HfPtZn$_{4}$ (P6/mmm, no. 191) was studied in DFT (PBEsol), where its lowest optical phonon at the zone centre (negative if imaginary) equals 65.53 cm⁻¹, its resistivity from phonons at 300 K (in the basal plane) equals 18.75 μΩ cm, its resistivity from phonons at 300 K (along c) equals 13.07 μΩ cm, its electron-phonon coupling constant λ equals 0.295 and its electrons' mean free path at 300 K equals 11.29 nm. Within HSE06 + SOC, mobile electrons in F$_{9}$GaSc$_{2}$ (P$\bar{3}$m1, no. 164) (remark: The electrons are so heavy that they may hop rather than move in bands, which the calculation assumes) is found to have a Seebeck coefficient at 900 K (doping 1e+18 per cm³) of -912 μV/K, a Seebeck coefficient at 900 K (doping 1e+19 per cm³) of -713 μV/K, a Seebeck coefficient at 900 K (doping 1e+20 per cm³) of -515 μV/K and a Seebeck coefficient at 900 K (doping 1e+21 per cm³) of -315 μV/K. CuMgPtZn (I$\bar{4}$m2, no. 119) was studied in r2SCAN meta-GGA, where its states at the Fermi level equals 0.32 per eV per atom. In2Ta3S6 (R32) was studied in r2SCAN meta-GGA (remark: metallic, and in good metals electrons carry most of the heat), where its bulk over shear modulus equals 1.26, its longitudinal sound speed equals 3.25 km/s, its transverse sound speed equals 2.02 km/s, its mean sound speed equals 2.23 km/s, its Debye temperature equals 235 K and its minimum lattice thermal conductivity equals 0.51 W/(m K). PdAu2 (C2/m) was studied in r2SCAN meta-GGA, where its elastic constant (C11) equals 223 GPa, its elastic constant (C12) equals 154 GPa, its elastic constant (C13) equals 129 GPa, its elastic constant (C22) equals 197 GPa, its elastic constant (C23) equals 137 GPa and its elastic constant (C33) equals 224 GPa. Mo$_{2}$O$_{12}$V$_{2}$W (P2$_{1}$/c, no. 14) was studied in r2SCAN+rVV10, where its shear modulus equals 30 GPa and its Young's modulus equals 61 GPa. La$_{5}$SnZn$_{2}$ (I4/mcm, no. 140) was studied in SCAN+rVV10, where its density of states within about 0.4 eV of the Fermi level equals 1.089 states/eV per atom. alpha-O$_{3}$Ti$_{2}$ was studied in vdW-DF-cx, where its magnetic moment equals 0.00 μB/atom. Interstitial H in Ag2CuTaTe4 (P-42m) was studied in the study of a defect (r2SCAN, against HSE06's band edges), where its defect's formation energy in mid-gap, under the growth that favours it equals 1.84 eV. Br$_{6}$HgTl$_{2}$U (P1, no. 1) was studied in r2SCAN+U, where its nearest neighbours (U–Br) equals 2.78 Å, its nearest neighbours (Tl–Br) equals 3.27 Å and its nearest neighbours (Tl–Hg) equals 3.53 Å. vacancy-ordered double perovskite Cl$_{6}$Cs$_{2}$Te was studied in r2SCAN meta-GGA, where its calculated band gap equals 2.89 eV. When it is measured, the optical gap is 2.51 eV (powder, optical absorption edge). P$_{5}$Sb (P2$_{1}$/m, no. 11) was studied in HSE06 hybrid DFT, where its calculated band gap equals 0.00 eV. Within r2SCAN+rVV10 and r2SCAN, CaAl2Si2-type As$_{2}$BaMg$_{2}$ is found to have a mean longitudinal polar phonon of 26 meV. chalcopyrite CdGeP2 (I-42d) was studied in HSE06 hybrid DFT, where its calculated band gap equals 1.70 eV. When it is measured, the band gap is 1.8 eV (chalcopyrite, 298 K). Within DFT (PBEsol), HfO$_{3}$Sr (R$\bar{3}$c, no. 167) is found to have a formation energy of -3.51 eV/atom. In the lab, HfO3Sr (monoclinic) shows a formation enthalpy of -3.787 eV/atom. Within r2SCAN meta-GGA, BaGa$_{2}$Ir$_{2}$ (I4/mmm, no. 139) is found to have a resistivity times mean free path along worst axis of 43.8 ×10⁻¹⁶ Ω m². Within r2SCAN+rVV10, Rb2PoCl4 (I4/mmm) is found to have a cohesive energy of 2.99 eV/atom, a density of 3.71 g/cm³ and a formation energy with spin-orbit coupling of -1.678 eV/atom. Si7C (P-43m) was studied in HSE06 hybrid DFT, where its calculated band gap equals 0.21 eV. The (N$_{O}$–V$_{Y}$) defect complex in C-type O$_{3}$Y$_{2}$ was studied in HSE06 hybrid DFT, where its transition level above valence band (+4/+2) equals 0.86 eV, its transition level below conduction band (+4/+2) equals 4.79 eV, its transition level above valence band (+2/+1) equals 2.21 eV, its transition level below conduction band (+2/+1) equals 3.45 eV, its transition level above valence band (+1/0) equals 2.44 eV and its transition level below conduction band (+1/0) equals 3.22 eV. Within r2SCAN+U, Ba3Cr2WO9 (P63/mmc) (at 300 K) is found to have a frequency below which heat is carried in 100 nm grains (50%) of 71 cm-1 and a frequency below which heat is carried in 100 nm grains (90%) of 315 cm-1. The Si(2p) photoemission peak of beta-O$_{4}$SiSr$_{2}$ (P2$_{1}$/c, no. 14) (reference: silicon, in space group 227) was studied in r2SCAN meta-GGA, where its binding energy from the valence band top equals 98.78 eV, its binding energy shift equals -0.01 eV, its initial state part of the shift equals -2.16 eV and its screening part of the shift equals 2.16 eV. hexagonal CsF$_{3}$Ni was studied in r2SCAN+U and HSE06, where its strongest infrared line equals 334 cm-1, its strongest infrared line's intensity equals 318 km/mol, its total infrared intensity equals 791 km/mol and its highest polar longitudinal frequency equals 460 cm-1. Within r2SCAN shifted to the HSE06 gap, Rb2NaNpF6 (P-1) is found to have a refractive index at 589 nm (at 5° from a) of 1.49, a refractive index at 589 nm (at 27° from b) of 1.49 and a refractive index at 589 nm (at 44° from c) of 1.53. Within r2SCAN meta-GGA, La2Ir3ZnAs4 (P-4m2) is found to have a mean Bader charge (La) of 1.60 e, a mean Bader charge (Ir) of -0.84 e, a mean Bader charge (Zn) of 0.42 e and a mean Bader charge (As) of -0.28 e.